Calculated properties

Within EAM (force field), L12 MgAg3 (Pm-3m) (-2.4% biaxial strain in the (001) plane) is found to have a volume of 18 Å^3/atom. Measurements on unstrained MgAg3 (Pm-3m) find a volume of 17.34 Å³/atom (diffraction).